Computed values

1. Ni4TiSc3 (space group P4/mmm): r²SCAN ω_p 4.74 eV, √⟨v_F²⟩ 4.50 ×10⁵ m/s, ρλ 10.3 ×10⁻¹⁶ Ω m², minimum plasma frequency 2.88 eV, maximum plasma energy ħω_p 5.43 eV, product of bulk resistivity and mean free path (ρ_0λ) along the optimal axis 8.06 ×10⁻¹⁶ Ω m²
2. half-Heusler PdYSb: r²SCAN density-of-states mass of conduction electrons 2.4 mₑ, 300 K effective density of conduction-band states N_C 9.3e+19 cm^-3, energy separation to the next conduction band 1.78 eV, effective hole mass 0.21 mₑ, density of states effective mass of holes 0.63 mₑ, VB effective density of states at room temperature 1.2e+19 cm^-3
3. Sn2Bi2Te5 (space group P-3m1): r2SCAN and r2SCAN+rVV10 static ε_r 202.0
4. Ca2SnO4 (space group Pbam), O vacancy, site 4g at 0.23 0.05 0: r2SCAN with HSE06 band edges (remark: further charges may be stable) (+/2+) CTL above the VBM 2.79 eV, (+/2+) CTL below the CBM 1.71 eV, (0/+) CTL above the VBM 3.05 eV, (0/+) CTL below the CBM 1.45 eV
5. Mo2Ta3(110) slab (space group I4/mmm), film 9.1 angstroms in thickness: N12 work function Φ 4.35 eV
6. FeWTa2 (space group P4/mmm): EAM (force field) cell volume per atom 15.4 Å³ per atom
7. EuPt4Ag (space group F-43m): r²SCAN E_form -0.64 eV per atom
8. Sc4Mo2Sn3C3 (space group C2/c): HSE06 theoretical VBM–CBM gap 0.00 eV
9. BiY2Sb (space group I41/amd): r2SCAN+rVV10 yttrium 4d density of states at the Fermi energy per eV per yttrium atom 0.14, bismuth 6s density of states at the Fermi energy per eV per bismuth atom 0.00, bismuth 6p density of states at the Fermi energy per eV per bismuth atom 0.087, antimony 5s density of states at the Fermi energy per eV per antimony atom 0.00, antimony 5p density of states at the Fermi energy per eV per antimony atom 0.075
10. NiPd3Sn2 (space group Ibam), 119Sn Mössbauer spectrum: r²SCAN tin isomer shift referenced to SnO2 or CaSnO3 1.69 mm/s, nuclear quadrupole splitting of Sn 0.63 mm/s, EFG V_zz (Sn) -7.56 ×10²¹ V/m², η of the EFG at Sn 0.11
11. Ni3PdIn4 (space group Im-3m): PBEsol cell volume per atom 15.5 Å³ per atom
12. zincblende beryllium selenide, Be and Se on each other's sites, charge: 0: r²SCAN energy required to interchange two atoms on nearby lattice sites 9.03 eV
13. BiSnAl3KSb3 (space group P3m1): r²SCAN shear elastic modulus 21 GPa, E-modulus 52 GPa
14. berlinite (aluminum orthophosphate) (space group P3121): r²SCAN elastic tensor component C11 67.7 GPa, elastic tensor component C12 10.7 GPa, elastic tensor component C13 13.3 GPa, elastic tensor component C33 88.6 GPa, elastic tensor component C44 44.0 GPa, elastic tensor component C14 13.1 GPa; vs measured: C11 = 67 GPa (berlinite, single crystal, approximately constant field), C12 = 9.3 GPa (berlinite, single crystal, approximately constant field), C13 = 13.1 GPa (berlinite, single crystal, approximately constant field), C33 = 85.8 GPa (experiment quoted from Chang), C44 = 42.9 GPa (berlinite, single crystal)
15. Zn2SiO4 (space group Pbca), As on Si's site: the study of a defect (r2SCAN, against HSE06's band edges, with one trapped carrier's self-interaction removed) ΔH_f of the defect at E_F = E_VBM + E_g/2 in its most favorable growth limit -0.11 eV
16. Bi2CaO4 (space group Fdd2): r2SCAN shifted to the HSE06 gap+SOC long-wavelength limit of the optical refractive index n_∞ 2.48, high-frequency dielectric constant ε_∞ 6.14, RI at 589 nm 2.78, optical anisotropy Δn in the long-wavelength limit 0.181, double refraction for 589 nm light 0.340, photon energy at which the direct absorption coefficient reaches 1 μm⁻¹ 1.86 eV